Calculated properties

## zinc-blende InP
WC results
volume: 25.3 Å³ per atom
measured: volume = 25.41 Å³/atom (diffraction)

## CaMg2N2 (space group P-3m1)
diffusion Monte Carlo on cohesion (with LDA's fixed nodes, against r2SCAN) results
correction by diffusion Monte Carlo to the cohesive energy: -0.13 eV per atom

## Sr₂CuFeO₃S (space group P4/nmm)
r2SCAN results
volume: 14.8 Å³ per atom

## MnHf₂Te₂ (space group I4/mmm), nonmagnetic calculation
r2SCAN+rVV10 results
density: 9.93 g/cm³
cohesive energy: 4.76 eV/atom
states at Fermi level: 0.394 per eV per atom

## HfZrGeSi (space group P4/mmm)
PBEsol results
resistivity times mean free path, ρλ (in the basal plane): 35.58 10⁻¹⁶ Ω m²
resistivity times mean free path, ρλ (along c): 37.47 10⁻¹⁶ Ω m²
Poisson's ratio (Hill average): 0.324
longitudinal speed of sound in a polycrystal: 4.847 km/s
transverse speed of sound in a polycrystal: 2.471 km/s
elastic Debye temperature: 307.9 K

## LiI (space group Fm3̄m)
PBE+D3 results
volume: 26.5 Å³ per atom
measured: volume = 27.00 Å³/atom (diffraction)

## NaCa3Rh3H12 (space group R-3m)
r2SCAN results
density: 4.11 g/cm³
cohesive energy: 3.33 eV/atom
states at Fermi level: 0.097 per eV per atom

## Li₂MnBr₄ (space group I4̄)
r2SCAN+U results
holes' least distance to the next band, among the states near their edge: 0.00 eV
hole mass in the lightest direction: 2.25 mₑ
hole mass in the heaviest direction: 2.37 mₑ
holes' distance to the next band at their edge: 0.00 eV

## Hf₂TaWN₂ (space group P4mm)
revPBE results
density of states within about 0.2 eV of the Fermi level: 0.843 states/eV per atom

## Li₂TiN₂ (space group P3̄m1)
r2SCAN results
volume: 8.7 Å³ per atom

## Cu₂MgMn₃O₈ (space group R3̄m)
r2SCAN+rVV10 results
calculated least direct gap: 0.51 eV

## Sc₄Ru₃Cu₄Zn₇ (space group P4/mmm)
r2SCAN results
density: 7.50 g/cm³
cohesive energy: 3.67 eV/atom
states at Fermi level: 0.38 per eV per atom

## K₂CdO₂ (space group Pbcn)
HSE06 results
calculated band gap: 2.73 eV

## LaGdFeSi2 (space group C2/m)
PBE results
volume: 20.5 Å³ per atom

## Tl₂ZnBr₄ (space group P4₂/mcm)
r2SCAN results
electronic permittivity by r2SCAN: 4.34

## Ba3Bi2O6 (space group I4/mmm)
HSE06 results
calculated band gap: 1.09 eV